Simulation summary

crystal & space group & case & experimental value & method & average volume per atom [Å3/atom] \\
\hline
orthorhombic Mg$_{2}$FeGaAl$_{2}$O$_{8}$ & #20 & - & - & r2SCAN+U & 9.8 \\
orthorhombic CdSnPAs & #24 & (100) biaxial strain, ε = -2% & - & r2SCAN+D3(BJ)-ATM & 26.1 \\
orthorhombic La$_{2}$(CN$_{2}$)NCl & #65 & - & volume = 18.23 Å³/atom (293 K, diffraction) & r2SCAN+rVV10 & 18.0 \\
orthorhombic Cs$_{2}$ZnSe$_{2}$ & #72 & - & - & r2SCAN+rVV10 & 34.9 \\